First-principles data

formula	symmetry	system	measured	functional	remark	surface ionization energy [eV]
Ag2Ga2Te3S	C2	(11-1) surface, ending in GaTe over Te, from the bulk band edges	-	r2SCAN+rVV10	-	5.33
(100) SrZrSi2O7 surface	P2_1/c	O termination above O and Si, from the bulk band edges	-	r²SCAN	-	7.81
(31-2) ordered Sr0.2Ca0.8O surface	C2/m	SrCa4O5 termination above SrCa4O5, from the bulk band edges	-	r²SCAN	-	4.23
Ti2Ru3As2	R3m	(01-12) surface, ending in half a plane of Ru over As, from the bulk band edges	-	r²SCAN	-	4.56
CsDyCdTe3	Cmcm	(021) surface, ending in half a plane of Dy over Te, from the bulk band edges	-	HSE	4f levels left out	4.23
(11-20) LuGaO3 surface	P6_3cm	-	-	r²SCAN	-	6.21
CoS2O6F2 (cobalt(II) fluorosulfate)	P-3	ultrathin sheet, 2-layer slab	-	r2SCAN+rVV10	-	6.43
(001) Sr6Si2O surface	P2_1/c	half a layer of O termination above 2 Sr, from the bulk band edges	-	r²SCAN	-	2.63
(20-1) ordered GeSe1.5S0.5 surface	Cm	Se termination above S, from the bulk band edges	-	HSE	-	6.49
MgSnO3	R3c	(11-20) surface, 10.5 Å film	-	HSEsol	-	7.88
CdSe (cadmium selenide)	I432	(100) surface plane	CdSe (P63mc): surface ionisation energy = 6.62 eV (photoemission)	r2SCAN+rVV10	-	5.83
C4H14CdCl4N2	P21/c	(011) surface, ending in HCl over H, from the bulk band edges	-	r2SCAN+rVV10	-	6.63
In4AsP3	Amm2	(001) surface, ending in half a plane of In over 2 P, from the bulk band edges	-	r2SCAN+rVV10	-	4.89
(010) KCuAlF6 surface	Pnma	half a layer of F termination above half a layer of AlF2, half a layer of F and KCuF2, from the bulk band edges	-	HSE	-	9.79
ordered ReS0.5SeTe0.5	P-1	ultrathin sheet, 2-layer slab	-	rVV10	-	5.14
NdSF	P4/nmm	(100) surface, ending in NdSF over NdSF, from the bulk band edges	-	HSE	4f levels left out	6.10